DFT (PBEsol) run on Cd2Hg2SeS2Te in Pm, No. 6, +1% [010] uniaxial strain finished: cell volume per atom = 28 Å³ per atom
r2SCAN meta-GGA run on Zr2Ta2C3 in R-3m finished: cell volume per atom = 13 Å³ per atom
r2SCAN meta-GGA run on Sc2Fe2C3 in C2/m finished: cell volume per atom = 11 Å³ per atom
PET-MAD-S 1.6 (machine-learned potential) run on RhPt3 in Pmmm finished: cell volume per atom = 15 Å³ per atom
r2SCAN+rVV10 run on InAl3As4 in I-42m finished: cell volume per atom = 24 Å³ per atom
DFT-LDA run on In4GaSb5 in Imm2, No. 44, biaxial ε∥ = -1.2%, (001) plane finished: cell volume per atom = 32 Å³ per atom
r2SCAN meta-GGA run on La2Fe2In in P4/mbm, No. 127 finished: cell volume per atom = 24 Å³ per atom
r2SCAN+rVV10 run on NiPtO4 in P-3m1, No. 164, -2% [0001] uniaxial strain finished: cell volume per atom = 10 Å³ per atom
r2SCAN+rVV10 run on Fr2SeCl6 in Fm-3m, No. 225 finished: cell volume per atom = 31 Å³ per atom
r2SCAN+rVV10 run on RbTlBr2Cl in I4/mcm finished: cell volume per atom = 35 Å³ per atom
PET-OMat-S (machine-learned potential) run on In2ScAlO6 in R-3, No. 148 finished: cell volume per atom = 12 Å³ per atom
r2SCAN+rVV10 run on AgPdSbTe3 in Pnma finished: cell volume per atom = 27 Å³ per atom
DFT (PBEsol) run on Mo2IrCo5 in Amm2 finished: cell volume per atom = 12 Å³ per atom
r2SCAN+rVV10 run on RbY2AgSe4 in Cmcm, No. 63 finished: cell volume per atom = 27 Å³ per atom
r2SCAN meta-GGA run on Sr2Zn4SnGe3 in P-4m2 finished: cell volume per atom = 21 Å³ per atom
MS1 run on InAl4Sb3As2 in I-4m2, No. 119 finished: cell volume per atom = 28 Å³ per atom
r2SCAN meta-GGA run on RbCuNb3Cl9 in P-1, No. 2 finished: cell volume per atom = 23 Å³ per atom [experimental value: volume = 22.86 Å³/atom (diffraction)]
r2SCAN meta-GGA run on La3Zr5Ta2 in P2/m, No. 10 finished: cell volume per atom = 26 Å³ per atom
r2SCAN+U run on CaVCrO4 in P21/c, random alloy finished: cell volume per atom = 10 Å³ per atom
PET-MAD-S 1.6 (machine-learned potential) run on Zr3Co2Cu3 in P-62m, No. 189, -0.75% [0001] uniaxial strain finished: cell volume per atom = 15 Å³ per atom
r2SCAN meta-GGA run on paracelsian (barium aluminum silicate) finished: cell volume per atom = 14 Å³ per atom [experimental value: volume = 14.31 Å³/atom (diffraction)]
MACE-MPA-0 (machine-learned potential) run on Sc6RuTe2 in P-62m finished: cell volume per atom = 22 Å³ per atom
SevenNet-l3i5 (machine-learned potential) run on AlGaSb2O8 in P2, No. 3 finished: cell volume per atom = 11 Å³ per atom
revTPSS run on MoRu in Pm-3m, No. 221 finished: cell volume per atom = 15 Å³ per atom